PtAl₄ (I4/mmm); PET-OMAD-S (machine-learned potential); bulk modulus: 101 GPa
hexagonal vanadium disilicide; PET-OMAD-S (machine-learned potential); bulk modulus: 176 GPa; vs measured: bulk modulus 167.2 GPa (single crystal, Hill average of measured single-crystal elastic constants)
AgV₂Sb₃ (P4̄m2); DFT-PBEsol; bulk modulus: 110 GPa
In3PSb2 (Imm2); PET-OMAD-S (machine-learned potential); bulk modulus: 47 GPa
Ti₃Ru₂Os (P3̄m1); DFT-PBEsol; bulk modulus: 246 GPa
Ni3ScO3N (Pm-3m); DFT-r2SCAN; bulk modulus: 215 GPa
Tl₂Ca₂O₅ (Cmc2₁); DFT-r2SCAN; bulk modulus: 108 GPa
NbRh₃ (Pm3̄m); PET-OMAD-S (machine-learned potential); bulk modulus: 249 GPa
V₄Zn₅ (I4/mmm); DFT-PBE; bulk modulus: 126 GPa
ScAlGaN₃ (P3m1); PET-OMAD-S (machine-learned potential); bulk modulus: 225 GPa
InLi₇O₄ (Pmmm); MACE-MPA-0 (machine-learned potential); bulk modulus: 56 GPa
alpha-molybdenum diboride, under an applied pressure of 20 GPa; PET-OMAD-S (machine-learned potential); bulk modulus: 372 GPa; vs measured: MoB2 (P6/mmm): bulk modulus 317 GPa (powder, synchrotron XRD in a diamond anvil cell to 32.1 GPa)
ZnCdSe2 (Cm); DFT-PBEsol; bulk modulus: 57 GPa
rock-salt rubidium bromide; DFT-PBEsol; bulk modulus: 14 GPa; vs measured: bulk modulus 13 GPa (polycrystal, 298 K)
B2 RhAl (Pm-3m); DFT-PBEsol; bulk modulus: 213 GPa
Fe (Fm-3m); PET-OMAD-S (machine-learned potential); bulk modulus: 300 GPa; vs measured: Fe (Im-3m): bulk modulus 167 GPa (298 K)